Simulation summary

Task: estimate the r2SCAN+rVV10 result for amorphous Zn65In35 oxide (remark: a learned potential made the glass).
Answer: density 6.178 g/cm³, Young's modulus 96.169 GPa, mean coordination of the cations 4.629, mean bond length 2.055 Å and formation energy -1.628 eV/atom

Task: estimate the r2SCAN+rVV10 result for AgHg2RhF8 in No. 10.
Answer: volume 13.5 Å³/atom

Task: estimate the HSE06+D3(BJ) result for C10H4Br4N2 in No. 9 (remark: doubtful: the cell isn't fully relaxed).
Answer: volume 15.2 Å³/atom
Measurements on it find a volume of 15.21 Å³/atom (110 K, diffraction).

Q: What does r²SCAN give for CrMnRuSb in F-43m?
A: The magnetisation is 0.31 T and the spin polarisation at Fermi level is -72 %.

Task: estimate the PBEsol result for FeReAu2Ga4 in No. 25 (1 + 1 superlattice).
Answer: volume 15.3 Å³/atom

Q: What does HSE06 give for the (11-20) surface of CaIn2SnO6 in R3 (ending in O over O and O, from the bulk band edges)?
A: The surface ionization energy is 8.07 eV.

Task: estimate the r2SCAN+rVV10 result for Ca4AsS2Br in No. 139.
Answer: distance to the next valence band 0.00 eV

Task: estimate the r2SCAN with HSE06 band edges result for N on the Si site (N_Si) in orthorhombic BaSi2 (site 4c at 0.2 0.25 0.47, in the growth that favours it most) (remark: further charges may be stable).
Answer: formation energy with Fermi level at valence band top (charge +1) 1.53 eV, formation energy with Fermi level at valence band top (charge 0) 2.67 eV and formation energy with Fermi level at valence band top (charge -1) 3.77 eV

Task: estimate the PBEsol result for InAl2NP2 in No. 119.
Answer: volume 17.6 Å³/atom

Task: estimate the r²SCAN result for Mn5Co6Ga in No. 65.
Answer: states at the Fermi level per eV per atom of its element (Mn 3d) 0.57, states at the Fermi level per eV per atom of its element (Co 3d) 0.57, states at the Fermi level per eV per atom of its element (Ga 4s) 0.023 and states at the Fermi level per eV per atom of its element (Ga 4p) 0.15

Task: estimate the r2SCAN+rVV10 result for Al2BiP in No. 122 (at 600 K).
Answer: frequency below which heat is carried in 100 nm grains (50%) 49 cm-1 and frequency below which heat is carried in 100 nm grains (90%) 167 cm-1

Q: What does rev-vdW-DF2 give for Y2HfP3 in No. 139?
A: The density of states within about 0.2 eV of the Fermi level is 0.246 states/eV per atom.

Task: estimate the r2SCAN+rVV10 result for a ZnS(110) (F-43m)/Al4CO4(110) (Cmc2_1) stack.
Answer: work of separation 0.751 J/m², shortest distance across 1.94 Å and interface dipole -0.151 eV

Task: estimate the r2SCAN+rVV10 result for a Ti5Si3(10-10) (P6_3/mcm)/Y2O3(110) (Ia-3) stack.
Answer: shortest distance across 1.92 Å and interface dipole 2.63 eV

Q: What does r2SCAN+rVV10 give for LiSnCl3 in No. 161?
A: The energy above hull is 19 meV/atom, the cohesive energy is 3.37 eV/atom, the density is 3.17 g/cm³ and the formation energy with spin-orbit coupling is -1.557 eV/atom.

Task: estimate the HSE06 result for Cu4Mg3TeO8 in No. 166.
Answer: calculated band gap with spin-orbit coupling 1.27 eV

Q: What does r²SCAN give for MoAl in No. 65?
A: The density is 6.752 g/cm³, the mean distance to the nearest neighbour is 2.691 Å, the lattice constant a is 3.295 Å, the lattice constant b is 4.313 Å, the lattice constant c is 4.255 Å and the mean distance from the Mo site to its 12 nearest neighbours is 2.811 Å.

Q: What does r²SCAN give for Cs3ScF6 in No. 128?
A: The net magnetic moment is 0.00 μB/atom.

Q: What does r²SCAN give for V3Co20B6 in No. 225 (remark: metallic, and in good metals electrons carry most of the heat)?
A: The bulk over shear modulus is 2.06, the longitudinal sound speed is 6.90 km/s, the transverse sound speed is 3.75 km/s, the mean sound speed is 4.18 km/s, the Debye temperature is 585 K and the minimum lattice thermal conductivity is 1.8 W/(m K).

Task: estimate the HSE06 result for RbCeCuSe3 in No. 63.
Answer: calculated band gap 1.64 eV

Task: estimate the r2SCAN+rVV10 shifted to the HSE06 gap result for Rb2TlCd2Br7 in No. 139.
Answer: refractive index at long wavelengths 1.90, electronic permittivity 3.60, refractive index at 589 nm 1.96, birefringence at long wavelengths 0.002, birefringence at 589 nm 0.001 and Abbe number 19

Q: What does r2SCAN with spin–orbit coupling give for ureyite (NaCrSi2O6)?
A: The orbital moments (spins along [−0.03 0 1], Cr) is -0.027 μB and the orbital moments (spins along b, Cr) is -0.027 μB.

Q: What does r²SCAN give for LiGdO2 in No. 14?
A: The nearest neighbours (Li–O) is 1.87 Å and the nearest neighbours (Gd–O) is 2.24 Å.

Q: What does HSE06 give for AcCoPaO5 in No. 15?
A: The sizes of the largest moments within atomic spheres (Co) is 2.50 μB.

Task: estimate the PBEsol result for Sr4Zn2SbAsBi2 in No. 8.
Answer: lowest optical phonon at the zone centre (negative if imaginary) 33.39 cm⁻¹

Q: What does r²SCAN give for Sr8InGa2 in No. 12?
A: The quadrupole coupling size (Ga) is 15.6 MHz and the highest NQR line (Ga) is 8.50 MHz.

Task: estimate the r²SCAN result for Ca4InSn3 in No. 25.
Answer: field gradient Vzz (In) 4.71 ×10²¹ V/m², field gradient's asymmetry (In) 0.38, quadrupole coupling size (In) 87.9 MHz and highest NQR line (In) 14.5 MHz

Q: What does r²SCAN give for Ni3Cu4Ge2 in P-62m?
A: The nearest neighbours (Cu–Cu) is 2.39 Å, the nearest neighbours (Cu–Ge) is 2.41 Å and the nearest neighbours (Ni–Ge) is 2.51 Å.

Task: estimate the HSE06 result for K2PbSb2 in No. 72.
Answer: calculated band gap 0.58 eV

Q: What does HSE06 give for the complex formed by S on the O site and H in an interstitial position (S_O–H_i) in m-HfO2 (remark: S_O–H_i(+7) is lower with its parts further apart; S_O–H_i(+7) may not be converged; S_O(+8) may not be converged; a level of S_O–H_i may be missing)?
A: The binding energy (positive if they attract) (Fermi level at the host's own trapped hole's level) is -1.57 eV.

Q: What does r2SCAN+rVV10 give for Rb4HCl2F in No. 10?
A: The electron density of states mass is 1.6 m_e, the effective density of conduction states at 300 K is 5.2e+19 per cm³, the distance to the next conduction band is 0.46 eV, the hole mass is 8.1 m_e, the hole density of states mass is 7.3 m_e and the effective density of valence states at 300 K is 4.9e+20 per cm³.

Q: What does r2SCAN+rVV10 give for BaSrPtGe in No. 160?
A: The field gradient Vzz (Ba) is -4.76 ×10²¹ V/m², the field gradient's asymmetry (Ba) is 0.00, the quadrupole coupling size (Ba) is 27.2 MHz, the highest NQR line (Ba) is 13.6 MHz, the field gradient Vzz (Sr) is 0.98 ×10²¹ V/m² and the field gradient's asymmetry (Sr) is 0.00.